First-principles data

formula; symmetry; system; functional; Sommerfeld coefficient γ [mJ/(mol K²)]; observed
Ti2CoSi2; P4/mbm; -; PBEsol+DMFT; 7.715; -
Ru2NiSn3; Cmmm; -; PBEsol+DMFT; 7.830; -
MoWO5; C2/c; -; PBEsol+DMFT; 8.505; -
NaVO2; P2/c; -; PBEsol+DMFT; 21.764; -
BaCo2Ge2; I4/mmm; -; PBEsol+DMFT; 5.230; -
HfTi3C3Si; R3m; +1% uniaxial strain along [0001]; PBEsol+DMFT; 6.448; -
LaFe2Ge2; I4/mmm; -; PBEsol+DMFT; 11.585; Sommerfeld coefficient 36 mJ/(mol K²) (from the heat capacity)
HfZr2Fe6Al3; Immm; -; PBEsol+DMFT; 77.86; -
HfMn2As2; I4/mmm; -0.5% biaxial strain in the (110) plane; PBEsol+DMFT; 13.385; -
V4In2CO; P-3m1; -; PBEsol+DMFT; 13.872; -
Zr2Ni2Sn; P4_2/mnm; -; PBEsol+DMFT; 8.415; -
PdPtSn4; P4/mmm; -; PBEsol+DMFT; 5.028; -
ZrTaV4; I-4m2; -; PBEsol+DMFT; 42.906; -
LaCoIr; Imma; -; PBEsol+DMFT; 8.646; -
Ta3FeRh2; P4/mmm; -; PBEsol+DMFT; 19.326; -
SrRu2Ge2; I4/mmm; -; PBEsol+DMFT; 5.405; -
Fe2IrAl3; P4/mmm; -; PBEsol+DMFT; 27.456; -
MoAu2; Cmcm; on the lattice of MoPd2; PBEsol+DMFT; 6.561; -
NiAuTe; F-43m; -; PBEsol+DMFT; 4.761; -
V2Sn3S6Se4; P3m1; -; PBEsol+DMFT; 98.59; -
Co4Ni3Pd; P-6m2; -; PBEsol+DMFT; 168.88; -
A15 Nb3Rh; -; -; PBEsol+DMFT; 9.076; -
Hf2WRu; P4/mmm; -; PBEsol+DMFT; 6.792; -
NiVSb2; P6_3/mmc; -; PBEsol+DMFT; 13.220; -
Nb2TaIrO8; Imm2; -; PBEsol+DMFT; 10.84; -
MoCrIr6; P4/mmm; -4.5% uniaxial strain along [100]; PBEsol+DMFT; 38.656; -
infinite-layer SrCuO2; -; +3.6% uniaxial strain along [110], other dimensions held; PBEsol+DMFT; 2.428; -
TaNiPt; Amm2; 1 + 1 superlattice; PBEsol+DMFT; 3.000; -
ScRh2Ga4; R-3m; -; PBEsol+DMFT; 8.981; -
(10-10) Ti2FeAl3 surface; P6_3/mmc; 4.4 Å film; PBEsol+DMFT; 41.070; -
PtNi2Sn4; R-3m; -; PBEsol+DMFT; 6.160; -
RhCo; P-3m1; -; PBEsol+DMFT; 20.50; -